Formula & Space group & System & experimental value & Functional & Calculated band gap [eV] \\
\hline
CsF$_2$NbO$_2$ & P4/mmm & - & - & HSE06 & 2.66 \\
Na$_2$Sb$_2$Sn & I$\bar{4}$2d & - & - & G0W0 with spin-orbit coupling & 1.11 \\
CaSn & Cmcm & - & - & BLYP & 0.00 \\
ordered In$_{0.5}$Ga$_{0.5}$N & R3m & - & In0.5Ga0.5N (alloy, wurtzite, P63mc): band gap 1.75 eV (film, 295 K, optical absorption) & HSE06@PBE & 1.19 \\
SnSe & Ama2 & - & SnSe (phase not stated): band gap 0.9 eV (indirect, bulk) & HSE06 & 0.79 \\
β-CdH$_2$O$_2$ & - & biaxial ε$_∥$ = -0.8%, (0001) plane & CdH2O2 (P-3m1): band gap 4.45 eV (nanostructure, 40 nm, optical absorption) & GW (G₀W₀@PBE) & 3.39 \\
ordered Sc$_{0.5}$In$_{0.5}$N & P4/mmm & - & - & PBE & 0.45 \\
hafnium oxysulfide (HfOS) & P2$_1$3 & - & - & DD-RSH-CAM with spin-orbit coupling & 4.22 \\
KNaC2 & P213 & - & - & DD-r2SCANH & 7.02 \\
ordered Cd$_{0.5}$Hg$_{0.5}$S & R3m & - & - & revTPSS & 0.31 \\
Li3SbSe4 & P-43m & - & - & DD-RSH-CAM with spin-orbit coupling & 4.41 \\
BaMnO$_6$SrW & F$\bar{4}$3m & under 16 GPa & - & PBEsol+U & 0.00 \\
KBS2 & C2/c & - & - & r2SCAN & 2.89 \\
Na3MgNbO5 & P-1 & - & - & HSE06 & 5.49 \\
rock-salt RbCl & Fm-3m & - & band gap 8.29 eV & GW (G₀W₀@LDA) & 7.75 \\
brucite MgH2O2 & P-3m1 & - & - & GW (G₀W₀@PBE) & 7.60 \\
ordered Sn$_{0.125}$Si$_{0.875}$ & P$\bar{4}$m2 & - & - & HSE06@PBE & 0.79 \\
ilmenite sodium antimonate & R$\bar{3}$ & - & band gap 3.6 eV (ilmenite) & r2SCAN & 3.61 \\
barium hydroxide iodide (Ba(OH)I) & P2$_1$3 & - & - & r2SCAN & 4.99 \\
indium antimonate (InSbO$_4$) & P$\bar{4}$2$_1$m & - & - & r2SCANh & 2.50 \\
CaGeMn & P4/nmm & - & - & r2SCAN+rVV10 & 0.22 \\
ZnSiN2 & P3m1 & -1% biaxial strain in the (0001) plane & - & HSE06@PBE & 2.32 \\
beryllium pyrophosphate (Be$_2$P$_2$O$_7$) & C2/m & - & - & r2SCAN+rVV10 & 6.73 \\
AlB2-type yttrium diboride & P6/mmm & biaxial ε$_∥$ = -2.4%, (0001) plane & unstrained YB2 (P6/mmm): band gap 0 eV (metallic, no gap) & PBE & 0.00 \\